DFT results

Task: estimate the r2SCAN+rVV10 result for orthorhombic BaSi (Cmcm, orthorhombic).
Answer: formation energy per atom -0.6 eV per atom
Measurements on it find a formation enthalpy of -100.2 kJ/mol (powder, Knudsen effusion vapour pressures).